First-principles data

Compound & Symmetry & System & Theory & Remark & Result & lab value \\
\hline
zinc-blende GaAs & F-43m & O on As's site next to a vacancy of As & DFT-HSE06 & the host may rearrange around O_As–v_As(+2); O_As–v_As can rearrange into a lower defect; v_As can rearrange into a lower defect & binding energy of the complex (p-type limit, E$_F$ = E$_v$, energy cost of separating the pair) 0.26 eV & - \\
orthorhombic PdNb$_8$ & Fmmm, no. 69 & - & DFT-PBEsol & - & cell volume per atom 17.2 Å³/atom & - \\
orthorhombic Pd$_2$NiTi$_3$ & Cmmm, no. 65 & - & DFT-r2SCAN & - & ρ × λ (worst axis) 10.0 ×10⁻¹⁶ Ω m² & - \\
P$\bar{3}$m1 Sm$_2$O$_2$S (0001)/P2$_1$/c Ba$_3$P$_{14}$ (010) heterointerface & - & - & r2SCAN+rVV10 with HSE06 band edges & 4f levels left out & valence band offset of Sm$_2$O$_2$S with respect to Ba$_3$P$_{14}$ -1.01 eV; conduction band offset of Sm$_2$O$_2$S with respect to Ba$_3$P$_{14}$ 0.493 eV & - \\
orthorhombic BaRbBr$_3$ & Pnma, no. 62 & - & r2SCAN+rVV10 & - & convex hull distance ΔE$_{hull}$ 20 meV per atom; E$_{coh}$ per atom 3.81 eV/atom; volumetric mass density 4.13 g/cm^3 & - \\
corundum-type Mg4Ta2O9 & P-3c1 & - & DFT-r2SCAN & - & cell volume per atom 10.8 Å³/atom & volume = 10.82 Å³/atom (diffraction) \\
monoclinic Co$_4$Ti$_3$As$_4$ & Pm, no. 6 & - & DFT-r2SCAN & - & maximum integrated spin magnetization within an atomic sphere 1.07 Bohr magnetons & - \\
trigonal BaCrP$_2$O$_8$ & P$\bar{3}$, no. 147 & - & r2SCAN+U & - & average QTAIM atomic volume of Ba 24.1 Å3; average QTAIM atomic volume of Cr 6.7 Å3; average QTAIM atomic volume of P 2.8 Å3; average QTAIM atomic volume of O 14.7 Å3 & - \\
AlMnO6Te & C2/c, No. 15 & - & r2SCAN+U & - & elastic modulus c$_{44}$ 84.1 GPa; elastic modulus c$_{55}$ 61.2 GPa; elastic modulus c$_{66}$ 104 GPa; elastic modulus c$_{15}$ -23.9 GPa; elastic modulus c$_{25}$ 31.0 GPa; elastic modulus c$_{35}$ 11.5 GPa & - \\
C26H20CoN10S2 & C2/m & - & r2SCAN+rVV10 & - & hole effective mass along [100] 18 mₑ & - \\
I4/mmm Sr$_2$TiO$_4$ (001)/Pm$\bar{3}$m SrTiO$_3$ (100) heterointerface & - & - & r2SCAN+rVV10 with HSE06 band edges & - & valence band offset of Sr$_2$TiO$_4$ with respect to SrTiO$_3$ -0.526 eV; conduction band offset of Sr$_2$TiO$_4$ with respect to SrTiO$_3$ -0.327 eV & - \\
monoclinic PtNiCo$_6$ & C2/m, no. 12 & - & DFT-r2SCAN & - & elastic modulus c$_{11}$ 352 GPa; elastic modulus c$_{12}$ 183 GPa; elastic modulus c$_{13}$ 126 GPa; elastic modulus c$_{22}$ 264 GPa; elastic modulus c$_{23}$ 186 GPa; elastic modulus c$_{33}$ 313 GPa & - \\
delafossite copper scandium oxide & R$\bar{3}$m, no. 166 & H in an interstitial position, in the growth that favours it most & r2SCAN with HSE06 band edges & - & defect formation energy at the valence band maximum (q = +1) 0.44 eV; defect formation energy at the valence band maximum (q = 0) 1.69 eV; defect formation energy at the valence band maximum (q = -1) 3.81 eV & - \\
GdY3O6 & C2 & - & DFT-r2SCAN & - & per-atom electron population of the occupied Gd(5d) states 1.2; occupied Gd 5d band centre relative to the VBM -2.02 eV; per-atom electron population of the occupied Gd(4f) states 7.1; occupied Gd 4f band centre relative to the VBM -1.75 eV; per-atom electron population of the occupied Y(4d) states 1.2; occupied Y 4d band centre relative to the VBM -2.01 eV & - \\
hexagonal GaZn$_2$O$_2$N & P6$_3$mc, no. 186 & - & DFT-HSE06 & - & electron complexity factor (HSE06) 1; HSE06 electron effective mass along the lightest direction 0.22 mₑ; HSE06 conduction-band effective mass in the heavy-mass direction 0.25 mₑ; smallest HSE06 direct gap between the first and second conduction bands near the band edge 1.19 eV; assured electron complexity factor (HSE06) 1; assured HSE06 electron DOS effective mass 0.23 mₑ & - \\
tetragonal BiBa$_2$K$_2$Sb & P$\bar{4}$m2, no. 115 & - & PBE0 & - & theoretical band gap 2.07 eV & - \\